Formula	Space group	System	Method	Remark	Maximum zone-center phonon frequency (no LO-TO splitting) [cm⁻¹]	expt.
PbSnSi$_{6}$	P-42m, tetragonal	-	DFT (PBEsol)	without LO-TO splitting	447	-
Ga4Pb	I4/m	on the lattice of Al4Pb	optB88-vdW	doubtful: the pseudopotential, basis or grid may have caused an error; without LO-TO splitting	153	-
SnPb$_{4}$Se$_{2}$Te$_{3}$	R3m, rhombohedral	(0001) in-plane biaxial strain of -4.5%	MACE-MPA-0 (machine-learned potential)	without LO-TO splitting	156	-
CdMgSe$_{2}$	P3m1, trigonal	-	r2SCAN+rVV10	without LO-TO splitting	278	-
B19 PtV	-	under uniaxial strain of +4.5% in the [001] direction	PET-OMAD-S (machine-learned potential)	without LO-TO splitting	242	-
Zr$_{2}$S	P6$_{3}$/mmc, hexagonal	under uniaxial strain of +1.5% in the [0001] direction	PET-OMAD-S (machine-learned potential)	without LO-TO splitting	318	-
NiCaGeSi$_{2}$	I4mm, tetragonal	-	DFT (PBEsol)	without LO-TO splitting	362	-
zircon-type thulium orthophosphate	-	-	optB86b-vdW	without LO-TO splitting	1037	highest zone-centre phonon 1061 cm⁻¹ (295 K, micro-Raman)
RhCsTe$_{2}$	R-3m, rhombohedral	-	DFT (r2SCAN)	without LO-TO splitting	191	-
CuTi$_{2}$B$_{2}$	P4/mbm, tetragonal	-	SevenNet-0 (machine-learned potential)	without LO-TO splitting	957	-
TiGa$_{2}$MgO$_{6}$	R3, rhombohedral	-	hybrid DFT (HSE06)	without LO-TO splitting	715	-
AlScBi$_{2}$O$_{6}$	R-3, rhombohedral	-	PET-OMat-S (machine-learned potential)	without LO-TO splitting	664	-
Ga$_{2}$MgSe$_{2}$Te$_{2}$	C2, monoclinic	-	r2SCAN+D3(BJ)	without LO-TO splitting	277	-
TlLu$_{3}$C	Pm-3m, cubic	using the La$_{3}$TlC cell parameters	PET-OMAD-S (machine-learned potential)	without LO-TO splitting	227	-
K$_{2}$OsBr$_{6}$ (potassium hexabromoosmate(IV))	I4/mmm, tetragonal	-	r2SCAN+rVV10	has imaginary modes; without LO-TO splitting	230	-
PbSnNb$_{10}$	C2/m, monoclinic	under uniaxial strain of -2.25% in the [100] direction	DFT (r2SCAN)	without LO-TO splitting	253	-